At the r2SCAN+rVV10 level, Sr3ScP3 (Pnma, No. 62) shows an isochoric heat capacity (50 K) of 50.4 J/(mol K), an isochoric heat capacity (100 K) of 107.1 J/(mol K), an isochoric heat capacity (200 K) of 150.5 J/(mol K), an isochoric heat capacity (298 K) of 163.1 J/(mol K), an isochoric heat capacity (600 K) of 171.5 J/(mol K) and an isochoric heat capacity (1000 K) of 173.6 J/(mol K). At the r2SCAN+rVV10 level, MgCdTe2 (P-4m2, No. 115) shows an isochoric heat capacity (50 K) of 45.2 J/(mol K), an isochoric heat capacity (100 K) of 72.8 J/(mol K), an isochoric heat capacity (200 K) of 90.8 J/(mol K), an isochoric heat capacity (298 K) of 95.6 J/(mol K), an isochoric heat capacity (600 K) of 98.8 J/(mol K) and an isochoric heat capacity (1000 K) of 99.2 J/(mol K). According to r2SCAN+U, MgWF6 (R-3, No. 148) has an isochoric heat capacity (50 K) of 35.2 J/(mol K), an isochoric heat capacity (100 K) of 84.0 J/(mol K), an isochoric heat capacity (200 K) of 140.8 J/(mol K), an isochoric heat capacity (298 K) of 166.4 J/(mol K), an isochoric heat capacity (600 K) of 189.6 J/(mol K) and an isochoric heat capacity (1000 K) of 196.0 J/(mol K). According to r²SCAN, baddeleyite-type NbON (P2_1/c, No. 14) has an isochoric heat capacity (50 K) of 3.9 J/(mol K), an isochoric heat capacity (100 K) of 16.2 J/(mol K), an isochoric heat capacity (200 K) of 39.3 J/(mol K), an isochoric heat capacity (298 K) of 52.8 J/(mol K), an isochoric heat capacity (600 K) of 67.8 J/(mol K) and an isochoric heat capacity (1000 K) of 72.0 J/(mol K). At the r²SCAN level, Sr2ErRuO6 double perovskite shows an isochoric heat capacity (50 K) of 41 J/(mol K), an isochoric heat capacity (100 K) of 99 J/(mol K), an isochoric heat capacity (200 K) of 169 J/(mol K), an isochoric heat capacity (298 K) of 203 J/(mol K), an isochoric heat capacity (600 K) of 235 J/(mol K) and an isochoric heat capacity (1000 K) of 244 J/(mol K). At the r2SCAN+rVV10 level, PdBr2 (C2/c, No. 15) shows an isochoric heat capacity (50 K) of 32.4 J/(mol K), an isochoric heat capacity (100 K) of 54.0 J/(mol K), an isochoric heat capacity (200 K) of 67.8 J/(mol K), an isochoric heat capacity (298 K) of 71.4 J/(mol K), an isochoric heat capacity (600 K) of 74.1 J/(mol K) and an isochoric heat capacity (1000 K) of 74.4 J/(mol K). According to r2SCAN+U, Mg14ZnMnO16 (Pmmm) has an isochoric heat capacity (50 K) of 22 J/(mol K), an isochoric heat capacity (100 K) of 150 J/(mol K), an isochoric heat capacity (200 K) of 448 J/(mol K), an isochoric heat capacity (298 K) of 602 J/(mol K), an isochoric heat capacity (600 K) of 739 J/(mol K) and an isochoric heat capacity (1000 K) of 778 J/(mol K). At the r²SCAN level, BaBe(PO4)F (Cc, No. 9) shows an isochoric heat capacity (50 K) of 28.0 J/(mol K), an isochoric heat capacity (100 K) of 60.0 J/(mol K), an isochoric heat capacity (200 K) of 102.4 J/(mol K), an isochoric heat capacity (298 K) of 130.4 J/(mol K), an isochoric heat capacity (600 K) of 172.8 J/(mol K) and an isochoric heat capacity (1000 K) of 188.8 J/(mol K). At the r²SCAN level, Mn (I-43m, No. 217) shows an isochoric heat capacity (50 K) of 6.0 J/(mol K), an isochoric heat capacity (100 K) of 15.3 J/(mol K), an isochoric heat capacity (200 K) of 21.7 J/(mol K), an isochoric heat capacity (298 K) of 23.4 J/(mol K), an isochoric heat capacity (600 K) of 24.5 J/(mol K) and an isochoric heat capacity (1000 K) of 24.8 J/(mol K). In experiments on it, the heat capacity is 26.3 J/(mol K) (298.15 K, evaluated compilation). At the r²SCAN level, Mg8Pt4B (Fd-3m) shows an isochoric heat capacity (50 K) of 87 J/(mol K), an isochoric heat capacity (100 K) of 181 J/(mol K), an isochoric heat capacity (200 K) of 265 J/(mol K), an isochoric heat capacity (298 K) of 294 J/(mol K), an isochoric heat capacity (600 K) of 316 J/(mol K) and an isochoric heat capacity (1000 K) of 321 J/(mol K). According to r2SCAN+rVV10, YAlC (Cmcm, No. 63) has an isochoric heat capacity (50 K) of 7.2 J/(mol K), an isochoric heat capacity (100 K) of 25.2 J/(mol K), an isochoric heat capacity (200 K) of 48.9 J/(mol K), an isochoric heat capacity (298 K) of 60.0 J/(mol K), an isochoric heat capacity (600 K) of 70.5 J/(mol K) and an isochoric heat capacity (1000 K) of 73.2 J/(mol K). According to r²SCAN, La2(CN2)3 (C2/m, No. 12) has an isochoric heat capacity (50 K) of 36 J/(mol K), an isochoric heat capacity (100 K) of 94 J/(mol K), an isochoric heat capacity (200 K) of 154 J/(mol K), an isochoric heat capacity (298 K) of 185 J/(mol K), an isochoric heat capacity (600 K) of 228 J/(mol K) and an isochoric heat capacity (1000 K) of 251 J/(mol K). According to r2SCAN+U, FeVSbO6 (P4_2nm, No. 102) has an isochoric heat capacity (50 K) of 13.5 J/(mol K), an isochoric heat capacity (100 K) of 53.1 J/(mol K), an isochoric heat capacity (200 K) of 123.3 J/(mol K), an isochoric heat capacity (298 K) of 163.8 J/(mol K), an isochoric heat capacity (600 K) of 205.2 J/(mol K) and an isochoric heat capacity (1000 K) of 216.9 J/(mol K). According to r²SCAN, Gd2ZnO4 (C2/m) has an isochoric heat capacity (50 K) of 32.2 J/(mol K), an isochoric heat capacity (100 K) of 71.4 J/(mol K), an isochoric heat capacity (200 K) of 121.1 J/(mol K), an isochoric heat capacity (298 K) of 144.2 J/(mol K), an isochoric heat capacity (600 K) of 165.2 J/(mol K) and an isochoric heat capacity (1000 K) of 171.5 J/(mol K). At the r²SCAN level, SrTeO3 (P2_1/c, No. 14) shows an isochoric heat capacity (50 K) of 28.0 J/(mol K), an isochoric heat capacity (100 K) of 58.5 J/(mol K), an isochoric heat capacity (200 K) of 87.5 J/(mol K), an isochoric heat capacity (298 K) of 101.5 J/(mol K), an isochoric heat capacity (600 K) of 117.0 J/(mol K) and an isochoric heat capacity (1000 K) of 122.0 J/(mol K). At the r²SCAN level, MgBeS2 (Cm, No. 8) shows an isochoric heat capacity (50 K) of 10.4 J/(mol K), an isochoric heat capacity (100 K) of 32.4 J/(mol K), an isochoric heat capacity (200 K) of 66.0 J/(mol K), an isochoric heat capacity (298 K) of 81.2 J/(mol K), an isochoric heat capacity (600 K) of 94.4 J/(mol K) and an isochoric heat capacity (1000 K) of 97.6 J/(mol K). At the r2SCAN+U level, CuCoCrO4 (P4_122, No. 91) shows an isochoric heat capacity (50 K) of 13.3 J/(mol K), an isochoric heat capacity (100 K) of 39.2 J/(mol K), an isochoric heat capacity (200 K) of 91.7 J/(mol K), an isochoric heat capacity (298 K) of 125.3 J/(mol K), an isochoric heat capacity (600 K) of 159.6 J/(mol K) and an isochoric heat capacity (1000 K) of 168.7 J/(mol K). At the r2SCAN+rVV10 level, Sr3AsN (Pnma, No. 62) shows an isochoric heat capacity (50 K) of 47.5 J/(mol K), an isochoric heat capacity (100 K) of 84.0 J/(mol K), an isochoric heat capacity (200 K) of 109.0 J/(mol K), an isochoric heat capacity (298 K) of 117.0 J/(mol K), an isochoric heat capacity (600 K) of 122.5 J/(mol K) and an isochoric heat capacity (1000 K) of 124.0 J/(mol K). At the r2SCAN+rVV10 level, InAlSeS2 (Cmc2_1, No. 36) shows an isochoric heat capacity (50 K) of 32.0 J/(mol K), an isochoric heat capacity (100 K) of 66.0 J/(mol K), an isochoric heat capacity (200 K) of 99.5 J/(mol K), an isochoric heat capacity (298 K) of 111.5 J/(mol K), an isochoric heat capacity (600 K) of 121.0 J/(mol K) and an isochoric heat capacity (1000 K) of 123.5 J/(mol K). At the r2SCAN+rVV10 level, CuAlP2Se6 (R3) shows an isochoric heat capacity (50 K) of 78 J/(mol K), an isochoric heat capacity (100 K) of 146 J/(mol K), an isochoric heat capacity (200 K) of 204 J/(mol K), an isochoric heat capacity (298 K) of 226 J/(mol K), an isochoric heat capacity (600 K) of 243 J/(mol K) and an isochoric heat capacity (1000 K) of 247 J/(mol K). According to r²SCAN, YC2 (C2/m, No. 12) has an isochoric heat capacity (50 K) of 6.9 J/(mol K), an isochoric heat capacity (100 K) of 21.6 J/(mol K), an isochoric heat capacity (200 K) of 42.6 J/(mol K), an isochoric heat capacity (298 K) of 52.8 J/(mol K), an isochoric heat capacity (600 K) of 65.4 J/(mol K) and an isochoric heat capacity (1000 K) of 70.5 J/(mol K). At the r2SCAN+U level, Sr2NbVO6 (I4/m, No. 87) shows an isochoric heat capacity (50 K) of 34 J/(mol K), an isochoric heat capacity (100 K) of 89 J/(mol K), an isochoric heat capacity (200 K) of 162 J/(mol K), an isochoric heat capacity (298 K) of 198 J/(mol K), an isochoric heat capacity (600 K) of 234 J/(mol K) and an isochoric heat capacity (1000 K) of 243 J/(mol K). At the r²SCAN level, PbCu3V2O8Cl2 (Ibam) shows an isochoric heat capacity (50 K) of 77 J/(mol K), an isochoric heat capacity (100 K) of 166 J/(mol K), an isochoric heat capacity (200 K) of 266 J/(mol K), an isochoric heat capacity (298 K) of 315 J/(mol K), an isochoric heat capacity (600 K) of 371 J/(mol K) and an isochoric heat capacity (1000 K) of 387 J/(mol K). According to r²SCAN, W2C (Pbcn) has an isochoric heat capacity (50 K) of 16.8 J/(mol K), an isochoric heat capacity (100 K) of 36.0 J/(mol K), an isochoric heat capacity (200 K) of 50.4 J/(mol K), an isochoric heat capacity (298 K) of 59.1 J/(mol K), an isochoric heat capacity (600 K) of 69.6 J/(mol K) and an isochoric heat capacity (1000 K) of 72.9 J/(mol K).